Calculated properties

When cubic SrHF (#216) is calculated with DFT-LDA, the static relative permittivity is 8. When NaSnAs (P63mc) is calculated with DFT (PBE), the calculated smallest direct band-gap energy Eg,dir is 0.40 eV. In the lab, NaSnAs (P63mc) shows a smallest direct gap of 0.76 eV (powder, diffuse reflectance). When Al (uniaxial strain ∥ [110]: +1%, transverse dimensions constant) is calculated with DFT (PBEsol), the intrinsic resistivity at 300 K is 2 μΩ·cm. In experiments on unstrained Al (Fm-3m), the resistivity is 2.8 μΩ cm (293 K). We ran DFT (PBE) on orthorhombic Ni2Sc3Si3 (#63) and found that its average volume per atom is 16 Å³/atom. Measurements on it find a volume of 15.80 Å³/atom (diffraction). We ran optB86b-vdW on orthorhombic ReLiO4 (#63) and found that its average volume per atom is 13 Å³/atom. Measurements on ReLiO4 (P-1) find a volume of 14.47 Å³/atom (diffraction). We ran optB88-vdW on orthorhombic ordered GeS0.5Se0.5 (#31) and found that its E_form is -0.4 eV per atom. When monoclinic ordered Ga0.5Al0.5BO3 (#5) is calculated with r2SCAN meta-GGA, the bulk modulus K is 221 GPa. We ran revPBE on MgZnSe2 (P3m1) and found that its me* is 0.14 m₀. When CdGeO3 ilmenite is calculated with HSE06@PBE, the calculated VBM–CBM gap is 3.2 eV. We ran rev-vdW-DF2 on Y2OsBr2 (R3m) (no spin) and found that its average volume per atom is 27 Å³/atom. We ran r2SCAN+rVV10 on cubic YKCs2Cl6 (#225) and found that its E_form is -2.5 eV per atom. We ran r2SCAN+rVV10 on rhombohedral Ba2NCl (#166) and found that its net spin moment is 0.0 Bohr magnetons per atom. When cubic TlZr3 (#221) is calculated with r2SCAN meta-GGA, the modulus of rigidity (G) is 52 GPa and the elastic modulus is 133 GPa. We ran r2SCAN meta-GGA on ZrGeF6 (R3) and found that its density is 3.42 g/cm3, its signed distance to the hull of all other phases (positive above) is 103 meV per atom and its crystal binding energy relative to isolated atoms is 5.10 eV per atom. When monoclinic NpCa2LiO6 (#14) is calculated with r2SCAN meta-GGA, the average volume per atom is 13 Å³/atom. When an ultrathin sheet of CdCl2 (+1.6% equibiaxial in-plane strain) is calculated with LAK, the strain energy is 2.092 meV per atom and the mean in-plane stress (σxx + σyy)/2 (negative in compression) is 0.605 N/m.